First-principles data

| Crystal | Symmetry | experiment | Method | Mean atomic volume [Å³/atom] |
|---|---|---|---|---|
| CsCuBr2 | Cmcm | - | r²SCAN | 31.2 |
| SrNiSi3 | I4mm | - | r²SCAN | 17.0 |
| La4N3 | Pm-3m | - | r²SCAN | 20.9 |
| Rb2HgO2 | I4/mmm | volume = 24.39 Å³/atom (diffraction) | r²SCAN | 24.5 |